{"compound": "O2 Te1", "space_group": "P-1", "method": "r2SCAN+rVV10", "constant-volume heat capacity (Cv, 50 K) [J/(mol K)]": 12.9, "constant-volume heat capacity (Cv, 100 K) [J/(mol K)]": 28.2, "constant-volume heat capacity (Cv, 200 K) [J/(mol K)]": 48.3, "constant-volume heat capacity (Cv, 298 K) [J/(mol K)]": 59.1, "constant-volume heat capacity (Cv, 600 K) [J/(mol K)]": 69.9, "constant-volume heat capacity (Cv, 1000 K) [J/(mol K)]": 72.9, "measured": "O2 Te1 (P41212): heat capacity 15.268 cal/(mol K) (298 K)"}
{"compound": "Ge1 O5 Ru1 Sr1", "space_group": "C2/c", "method": "DFT (r2SCAN)", "constant-volume heat capacity (Cv, 50 K) [J/(mol K)]": 22.4, "constant-volume heat capacity (Cv, 100 K) [J/(mol K)]": 63.2, "constant-volume heat capacity (Cv, 200 K) [J/(mol K)]": 120.0, "constant-volume heat capacity (Cv, 298 K) [J/(mol K)]": 150.4, "constant-volume heat capacity (Cv, 600 K) [J/(mol K)]": 183.2, "constant-volume heat capacity (Cv, 1000 K) [J/(mol K)]": 193.6}
{"compound": "Ni5Zn2Al", "space_group": "I4/mmm", "method": "DFT (r2SCAN)", "energy above hull (E_hull) [meV per atom]": 30, "energy of cohesion [eV per atom]": 4.03, "density of states at the Fermi level [per eV per atom]": 0.54, "unrenormalized Sommerfeld coefficient γ0 [mJ/(mol K²)]": 10.08, "theoretical density [g/cm³]": 8.31}
{"compound": "Ca1 Cs2 F4", "space_group": "I4/mmm", "method": "DFT (r2SCAN)", "vibrational contribution to the entropy at 50 K [J/(mol K)]": 41.3, "vibrational contribution to the entropy at 100 K [J/(mol K)]": 104.3, "vibrational contribution to the entropy at 200 K [J/(mol K)]": 196.7, "vibrational contribution to the entropy at 298 K [J/(mol K)]": 259.0, "vibrational contribution to the entropy at 600 K [J/(mol K)]": 376.6, "vibrational contribution to the entropy at 1000 K [J/(mol K)]": 464.8}
{"compound": "NiGa(s)", "method": "DFT (r2SCAN)", "relative formation volume [%]": -19.8, "ΔfH [kJ/mol]": -69.6, "reaction energy for formation from competing phases [kJ/mol]": 7.6}
{"compound": "La1 P2 Rh2", "space_group": "P4/nmm", "method": "DFT (r2SCAN)", "energy above hull (E_hull) [meV per atom]": 2, "energy of cohesion [eV per atom]": 5.55, "density of states at the Fermi level [per eV per atom]": 0.50, "unrenormalized Sommerfeld coefficient γ0 [mJ/(mol K²)]": 5.95, "theoretical density [g/cm³]": 7.96}
{"compound": "Ba1 O6 Te2", "space_group": "Cmcm", "method": "DFT (r2SCAN)", "density at 300 K [g/cm³]": 6.02, "static bulk modulus [GPa]": 78, "inverse compressibility at 0 K [GPa]": 75, "inverse compressibility at 300 K [GPa]": 72, "Cp(300 K) [J/(mol K)]": 177.3, "specific heat (300 K) [J/(g K)]": 0.363, "measured": "bulk modulus 88 GPa (synchrotron X-ray diffraction in a diamond-anvil cell)"}
{"compound": "Co1 Ge1 Mn1 Ti1", "space_group": "F-43m", "method": "DFT (r2SCAN)", "vibrational contribution to the entropy at 50 K [J/(mol K)]": 2.4, "vibrational contribution to the entropy at 100 K [J/(mol K)]": 18.8, "vibrational contribution to the entropy at 200 K [J/(mol K)]": 60.8, "vibrational contribution to the entropy at 298 K [J/(mol K)]": 94.4, "vibrational contribution to the entropy at 600 K [J/(mol K)]": 160.0, "vibrational contribution to the entropy at 1000 K [J/(mol K)]": 210.0}
{"compound": "Mg2 P1 Pd3", "space_group": "R-3m", "method": "DFT (r2SCAN)", "energy above hull (E_hull) [meV per atom]": 56, "energy of cohesion [eV per atom]": 3.83, "density of states at the Fermi level [per eV per atom]": 0.50, "unrenormalized Sommerfeld coefficient γ0 [mJ/(mol K²)]": 7.14, "theoretical density [g/cm³]": 6.98}
{"compound": "Al11 Ni12 Si1", "space_group": "P3", "method": "r2SCAN, harmonic", "r2SCAN ratio of the top to the bottom of the first phonon gap (1 if gapless)": 1.13, "r2SCAN ZPE [meV per atom]": 47.9, "vibrational contribution to the entropy at 298 K using the r²SCAN functional [J/(mol K)]": 552}
{"compound": "As2 Ca1 Cd2", "space_group": "P-3m1", "method": "DFT-PBEsol", "entropy (298.15 K) [J/(mol K)]": 200.20}
{"compound": "Cu1 Ga2 Y1 Zn1", "space_group": "I-4m2", "method": "DFT (r2SCAN)", "energy above hull (E_hull) [meV per atom]": 7, "energy of cohesion [eV per atom]": 3.54, "density of states at the Fermi level [per eV per atom]": 0.32, "unrenormalized Sommerfeld coefficient γ0 [mJ/(mol K²)]": 3.70, "theoretical density [g/cm³]": 6.83}